Computed values

Formula & Space group & Functional & Remark & Result & experiment \\
\hline
copper niobium fluoride Cu$_9$Nb$_{10}$F$_{60}$ & #87 & r²SCAN+U & the magnetic order is undecided & largest atomic moment 0.82 μB; magnetisation 0.01 T; lead of parallel spins over the best other order 0.0 meV per magnetic atom & - \\
Mg-Ru compound MgRu & #150 & DFT (r2SCAN) & the magnetic order is undecided & largest atomic moment 0.36 μB; magnetisation 0.00 T; size of the spin polarisation at Fermi level 0.00 %; lead of parallel spins over the best other order -1 meV per magnetic atom & - \\
copper cobalt manganese oxide Cu$_8$CoMn$_7$O$_{16}$ & #2 & r²SCAN+U & the magnetic order is undecided & largest atomic moment 3.44 μB; magnetisation 0.95 T; size of the spin polarisation at Fermi level 100 %; lead of parallel spins over the best other order 2 meV per magnetic atom & - \\
ruthenium niobium oxide RuNb$_2$O$_5$ & #8 & DFT (r2SCAN) & - & largest atomic moment 0.64 μB; magnetisation 0.00 T; size of the spin polarisation at Fermi level 8 %; lead of parallel spins over the best other order -5 meV per magnetic atom & - \\
lithium titanium arsenide LiTiAs & #194 & DFT (r2SCAN) & - & largest atomic moment 1.08 μB; magnetisation 0.37 T; size of the spin polarisation at Fermi level 52 %; lead of parallel spins over the best other order 12 meV per magnetic atom & - \\
GdMnGe2O7 & Cmme & r²SCAN+U & the magnetic order is undecided & largest atomic moment 6.89 μB; magnetisation 0.00 T; lead of parallel spins over the best other order -3 meV per magnetic atom & - \\
titanium germanide Ti$_3$Ge & #82 & DFT (r2SCAN) & the magnetic order is undecided & largest atomic moment 0.41 μB; magnetisation 0.00 T; size of the spin polarisation at Fermi level 0.00 %; lead of parallel spins over the best other order -3 meV per magnetic atom & - \\
MnGe(BO3)2 & R-3 & r²SCAN+U & - & largest atomic moment 4.33 μB; magnetisation 0.00 T; lead of parallel spins over the best other order -1 meV per magnetic atom & - \\
Fe-Ir-Cd compound Fe$_3$IrCd & #12 & DFT (r2SCAN) & the magnetic order is undecided & largest atomic moment 3.14 μB; magnetisation 1.51 T; size of the spin polarisation at Fermi level 13 %; lead of parallel spins over the best other order 0.0 meV per magnetic atom & - \\
potassium uranium selenide KUSe$_4$ & #12 & r²SCAN+rVV10 & - & largest atomic moment 1.31 μB; magnetisation 0.00 T; lead of parallel spins over the best other order -10 meV per magnetic atom & - \\
tin carbide (SnC) & #11 & r²SCAN+rVV10 & - & largest atomic moment 0.10 μB; magnetisation 0.01 T; size of the spin polarisation at Fermi level 7 % & - \\
titanium bismuth oxide Ti$_2$BiO & #63 & DFT (r2SCAN) & the magnetic order is undecided & largest atomic moment 0.54 μB; magnetisation 0.15 T; size of the spin polarisation at Fermi level 12 %; lead of parallel spins over the best other order 0.0 meV per magnetic atom & - \\
TiV2 & P-3m1 & r²SCAN+rVV10 & - & largest atomic moment 1.36 μB; magnetisation 0.00 T; size of the spin polarisation at Fermi level 0.00 %; lead of parallel spins over the best other order -75 meV per magnetic atom & - \\
epsilon-FeSi & P213 & DFT (r2SCAN) & the magnetic order is undecided & largest atomic moment 1.50 μB; magnetisation 0.00 T; size of the spin polarisation at Fermi level 0.00 %; lead of parallel spins over the best other order -1.9 meV per magnetic atom & FeSi (phase not stated): saturation moment per atom 0.1 μB (5 K, disordered alloy, per Fe atom, magnetisation measurements) \\
Zr-Hg compound ZrHg & #123 & DFT (r2SCAN) & the magnetic order is undecided & largest atomic moment 0.50 μB; magnetisation 0.00 T; size of the spin polarisation at Fermi level 0.00 %; lead of parallel spins over the best other order -2 meV per magnetic atom & - \\
La2AlI3 & P4/nmm & DFT (r2SCAN) & the magnetic order is undecided & largest atomic moment 0.22 μB; magnetisation 0.04 T; size of the spin polarisation at Fermi level 14 %; lead of parallel spins over the best other order 0.6 meV per magnetic atom & - \\
La-Ag-Sn compound La$_3$AgSn$_3$ & #63 & DFT (r2SCAN) & the magnetic order is undecided & largest atomic moment 0.12 μB; magnetisation 0.06 T & - \\
triclinic cobalt metavanadate & - & r²SCAN+U & the magnetic order is undecided & largest atomic moment 2.58 μB; magnetisation 0.35 T; lead of parallel spins over the best other order 0.0 meV per magnetic atom & saturation moment per atom 0.3222 μB (powder, in a saturating field, 2 K, magnetisation isotherm); CoV2O6 (C2/m): ordered moment 4.77 μB (for Co, 4 K, neutron powder diffraction) \\
EuZn$_7$Ni$_8$(CN)$_{32}$ & #5 & DFT (r2SCAN) & the magnetic order is undecided & largest atomic moment 6.63 μB; magnetisation 0.06 T; lead of parallel spins over the best other order 0.0 meV per magnetic atom & - \\